Task: estimate the DFT-r2SCAN result for the (0 0 1) MnCoB<sub>3</sub> surface (No. 63) (outermost layer MnCoB<sub>3</sub>, subsurface MnCoB<sub>3</sub>).
Answer: shift of the outer Mn atoms toward the vacuum, relative to the slab midplane -0.05 Å and shift of the outer Co atoms toward the vacuum, relative to the slab midplane -0.15 Å

Task: estimate the DFT-r2SCAN result for YNiAl (No. 62).
Answer: imaginary dielectric function ε<sub>2</sub> (interband only) at 0.5 eV 52, imaginary dielectric function ε<sub>2</sub> (interband only) at 0.75 eV 41, imaginary dielectric function ε<sub>2</sub> (interband only) at 1 eV 42, imaginary dielectric function ε<sub>2</sub> (interband only) at 1.25 eV 38, imaginary dielectric function ε<sub>2</sub> (interband only) at 1.5 eV 26 and imaginary dielectric function ε<sub>2</sub> (interband only) at 2 eV 23

Q: What does DFT-r2SCAN give for Ca<sub>2</sub>RuCu<sub>3</sub>Ga<sub>4</sub> (No. 115)?
A: The elastic stiffness constant C<sub>11</sub> is 127 GPa, the elastic stiffness constant C<sub>12</sub> is 56.6 GPa, the elastic stiffness constant C<sub>13</sub> is 77.1 GPa, the elastic stiffness constant C<sub>33</sub> is 129 GPa, the elastic stiffness constant C<sub>44</sub> is 47.3 GPa and the elastic stiffness constant C<sub>66</sub> is 50.0 GPa.

Q: What does DFT-r2SCAN give for LiHo<sub>3</sub>Se<sub>4</sub> (No. 139)?
A: The mass per unit volume is 7.45 g/cm3, the ΔE vs. competing phases is -5 meV/atom and the D(E<sub>F</sub>) is 0.31 per eV per atom.

Task: estimate the r2SCAN+rVV10 result for NaV<sub>5</sub>Te<sub>8</sub> (No. 8).
Answer: maximum sphere-projected spin moment 2.14 μ_B

Q: What does r2SCAN with HSE06 band edges give for the largely disordered Ca<sub>3</sub>Ir/ZrO<sub>2</sub> interface, interfacial oxygen 7 nm⁻² (remark: a learned potential made the glass; doubtful)?
A: The barrier height Φ<sub>Bp</sub> is 4.452 eV.

Task: estimate the r2SCAN+rVV10 result for BiNi<sub>2</sub>Te<sub>3</sub> (No. 164).
Answer: D(E<sub>F</sub>) with spin-orbit interaction 0.52 per eV per atom

Q: What does r2SCAN+rVV10 give for LiBr(100)/cubic CdSe(100)?
A: The separation work is 0.26 J m⁻², the shortest interatomic distance across the interface is 2.82 Å and the interface dipole is -0.49 eV.

Q: What does DFT-r2SCAN give for PuSn<sub>2</sub> (No. 141)?
A: The heat of formation is -0.5 eV/atom.

Q: What does HISS give for MnFeIn<sub>2</sub> (No. 123) (remark: doubtful: it relaxed to a cell whose proportions differ from the given one's by over 8%)?
A: The calculated energy gap is 0.0 eV.

Q: What does PBEsol on HSE06 bands give for n-type carriers in ordered Ga<sub>0.125</sub>Al<sub>0.875</sub>N (No. 8)?
A: The μ<sub>drift</sub> (300 K) is 840 cm²/(V s), the μ<sub>w</sub> (300 K) is 140 cm²/(V s), the diffusivity at 300 K is 22 cm²/s, the transport lifetime τ<sub>tr</sub> at 300 K is 150 fs, the relative contribution of the acoustic branches to electrical resistivity (nearest 5%) is 45 and the conductivity effective mass m*<sub>c</sub> at T = 300 K is 0.31 mₑ.

Task: estimate the r2SCAN+rVV10 and r2SCAN result for SrBi<sub>2</sub>Ta<sub>2</sub>O<sub>9</sub> (No. 36).
Answer: α<sub>e</sub> 3.31, E<sub>b</sub> (electron polaron) 229 meV and mean LO phonon frequency ω<sub>LO</sub> 66 meV

Q: What does DFT-r2SCAN give for Pd2PtAg2Au2 (C2/m)?
A: The D(E<sub>F</sub>) with spin-orbit interaction is 0.41 per eV per atom.

Task: estimate the MACE-MPA-0 (machine-learned potential) result for V<sub>2</sub>WSi<sub>6</sub> (No. 21).
Answer: heat of formation -0.4 eV/atom

Q: What does LDA (VWN) give for ordered TaW<sub>0.5</sub>Mo<sub>0.5</sub> (No. 225) (remark: doubtful)?
A: The electronic DOS in a window of about ±0.2 eV centered on the Fermi energy is 0.700 states/eV per atom and the Fermi-surface average of v<sub>F</sub> is 6.869 10⁵ m/s.

Q: What does rev-vdW-DF2 give for KF (No. 225)?
A: The bulk modulus K is 33 GPa.
As measured, KF (Fm-3m) has a bulk modulus of 31.6 GPa.

Q: What does DFT-r2SCAN give for ordered IrSn<sub>0.75</sub>Si<sub>0.25</sub> (No. 6)?
A: The elastic stiffness constant C<sub>11</sub> is 325 GPa, the elastic stiffness constant C<sub>12</sub> is 137 GPa, the elastic stiffness constant C<sub>13</sub> is 122 GPa, the elastic stiffness constant C<sub>22</sub> is 208 GPa, the elastic stiffness constant C<sub>23</sub> is 123 GPa and the elastic stiffness constant C<sub>33</sub> is 189 GPa.

Task: estimate the DFT-r2SCAN result for ordered Ge<sub>0.75</sub>Si<sub>0.25</sub> (No. 115).
Answer: volume 22 Å³ per atom

Task: estimate the DFT-r2SCAN result for cubic perovskite BaZrO<sub>3</sub> (+4.5% shear deformation between [110] and [001]).
Answer: strain energy E<sub>s</sub> 8.559 meV/atom and τ 4.100 GPa

Task: estimate the BLYP result for Fe<sub>2</sub>Co<sub>3</sub>Pd (No. 99).
Answer: magnetic moment 1.8 μ_B/atom

Task: estimate the DFT-r2SCAN result for NaInTe<sub>2</sub> (No. 140).
Answer: high-frequency dielectric constant ε<sub>∞</sub> (r2SCAN) 8.19

Task: estimate the DFT-r2SCAN result for SrCu<sub>2</sub>In<sub>3</sub> (No. 63).
Answer: absolute value of the nuclear quadrupole coupling constant of copper 7.70 MHz and Cu NQR frequency ν<sub>NQR</sub> (highest line) 3.95 MHz

Task: estimate the DFT-r2SCAN result for Ru<sub>2</sub>GaB<sub>2</sub> (No. 139).
Answer: volume 11 Å³ per atom

Task: estimate the r2SCAN with HSE06 band edges result for interstitial Sr in Sr<sub>2</sub>GeO<sub>4</sub> (No. 33) (optimal growth conditions for forming the defect) (remark: further charges may be stable).
Answer: formation energy in the +2 charge state with the Fermi level at the valence band maximum -3.31 eV

Task: estimate the DFT-r2SCAN result for Sr2Zn2Ga3 (C2/m).
Answer: 3d-projected electron count per Zn site in the occupied bands 10, occupied Zn 3d band centre relative to E<sub>F</sub> -7.56 eV, 4s-projected electron count per Ga site in the occupied bands 1.4, occupied Ga 4s band centre relative to E<sub>F</sub> -6.40 eV, 4p-projected electron count per Ga site in the occupied bands 2.9 and occupied Ga 4p band centre relative to E<sub>F</sub> -2.65 eV

Q: What does DFT-r2SCAN give for SrMgAg<sub>4</sub>Sn<sub>2</sub> (No. 166)?
A: The N(E<sub>F</sub>) is 0.25 per eV per atom.

Task: estimate the DFT-HSE06 result for YNbO<sub>4</sub> (No. 13).
Answer: calculated minimum direct band gap 5.33 eV and calculated energy gap including spin-orbit interaction 4.98 eV
In the lab, YNbO4 (C2/c) shows an optical gap of 4.3 eV (luminescence excitation spectrum) and a band gap of 4.4 eV (transmittance).

Task: estimate the r2SCAN+rVV10 result for KInAs (No. 12).
Answer: formation energy relative to the convex hull 0.0 meV/atom, cohesion energy 2.78 eV/atom and mass per unit volume 4.15 g/cm3

Task: estimate the DFT-r2SCAN result for Nb<sub>3</sub>Mo<sub>3</sub>AlSn (No. 146).
Answer: volume 17 Å³ per atom

Task: estimate the DFT-r2SCAN result for C15 CuBe<sub>2</sub>.
Answer: bulk modulus K 146 GPa

Q: What does DFT-r2SCAN give for V<sub>8</sub>Ga (No. 139)?
A: The elastic stiffness constant C<sub>11</sub> is 200 GPa, the elastic stiffness constant C<sub>12</sub> is 130 GPa, the elastic stiffness constant C<sub>13</sub> is 116 GPa, the elastic stiffness constant C<sub>33</sub> is 254 GPa, the elastic stiffness constant C<sub>44</sub> is 56.2 GPa and the elastic stiffness constant C<sub>66</sub> is 45.1 GPa.

Q: What does r2SCAN+U give for the (0 1 0) Sc<sub>7</sub>V<sub>9</sub>O<sub>24</sub> surface (No. 1) (outermost layer O, subsurface VO and, on the other side, outermost layer Sc, subsurface V<sub>2</sub>O<sub>5</sub>)?
A: The γ<sub>avg</sub> is 1.42 J m⁻² and the average isotropic surface stress (positive = tensile) is 0.7 N/m.